Computed values

Crystal, Symmetry, Case, lab value, Functional, Remark, Result
Mg2CuAu3, Cmmm, -, -, DFT (r2SCAN), -, electronic density of states at the Fermi level N(EF) 0.27 per eV per atom
orthorhombic GeSe(100)/tetragonal TeO₂(100) interface, -, -, -, r2SCAN+rVV10 with HSE06 band edges, -, VBM of GeSe relative to TeO₂ 2.35 eV; CBM of GeSe relative to TeO₂ -0.44 eV
VMnFeGa, F-43m, -, "VMnFeGa (alloy, disordered L2_1-type Heusler, Fe/Mn mixed 50:50, Fm-3m): saturation moment per atom = 0.23 μB (5 K, isothermal magnetization)", DFT (r2SCAN), doubtful, net spin moment 1.1 μB/atom
tetragonal Zr₂Ti₅Ni₂Zn, P4/mbm, -, -, DFT (r2SCAN), -, number of electrons in occupied 3d states per Zn atom 9.9; occupied Zn 3d band centre relative to EF -7.28 eV
ε-Bi₂O₃, -, holes, -, HSE06 with spin–orbit coupling, -, maximum S²σ/τ at 300 K 5.0 ×10¹⁰ W/(m K² s); maximum S²σ/τ at 600 K 15 ×10¹⁰ W/(m K² s); maximum S²σ/τ at 900 K 21 ×10¹⁰ W/(m K² s)
rhombohedral ordered Hg₀.₅Cd₀.₅Te₀.₅Se₀.₅, R3m, -, -, HSE06 with spin–orbit coupling, -, intrinsic Seebeck coefficient along the a axis at 300 K -72 μV/K; intrinsic Seebeck coefficient along the a axis at 600 K -48 μV/K; intrinsic Seebeck coefficient along the a axis at 900 K -40 μV/K; thermoelectric power of the undoped crystal parallel to the c axis at 300 K -243 μV/K; thermoelectric power of the undoped crystal parallel to the c axis at 600 K -195 μV/K; thermoelectric power of the undoped crystal parallel to the c axis at 900 K -181 μV/K
a-Al₂₈.₅₇Mg₁₄.₂₉O₅₇.₁₄, -, O-site C (CO), -, hybrid DFT (HSE06), this method missed its lab check; a learned potential made the glass; only 3 of 6 sites gave a value, "std. dev. over sites, vertical level vs. VBM, 0 → -1 0.18 eV"
cubic SnC₂, Pa3̄, -, -, DFT (PBEsol), -, ρ 6.11 g cm⁻³; formation energy with respect to competing phases 1057 meV atom⁻¹; density of states at the Fermi energy 0.24 per eV per atom
BaBeSiO2F4, P21, -, -, hybrid DFT (HSE06), -, calculated band gap 7.6 eV
rhombohedral NbW₆, R3̄m, -, -, DFT (r2SCAN), -, resistivity ρ at 300 K 5 μΩ·cm
tetragonal GaAsO₄, I4₁md, -, -, r2SCAN shifted to the HSE06 gap, -, refractive index in the long-wavelength limit 1.99; optical permittivity ε_opt 3.98; 589 nm refractive index 2.04; birefringence Δn at long wavelengths 0.058; birefringence at 589 nm 0.041; lowest photon energy with direct absorption coefficient α_dir ≥ 1 μm⁻¹ 2.98 eV
InGeO3, P-31m, -, -, DFT (PBEsol), -, εs 10
RbAgMnBr6, P312, -, -, hybrid DFT (HSE06), -, maximum absolute site-projected moment within Mn spheres 4.47 Bohr magnetons; maximum absolute site-projected moment within Ag spheres 0.44 Bohr magnetons; maximum absolute site-projected moment within Br spheres 0.17 Bohr magnetons
CdIn4P4S, R3m, at 300 K, -, r2SCAN+rVV10, -, "phononic part of the thermal conductivity for heat flow along the crystallographic a axis 23 W/(m K); κL,b 23 W/(m K); lattice thermal conductivity κl in the c direction 15 W/(m K)"
monoclinic Ba₂SrMg₂P₄, C2/m, -, -, r2SCAN+rVV10, -, me* 0.38 m₀
tetragonal TiRhIn, P4/mmm, -, -, DFT (r2SCAN), -, electronic density of states at the Fermi level N(EF) 0.33 per eV per atom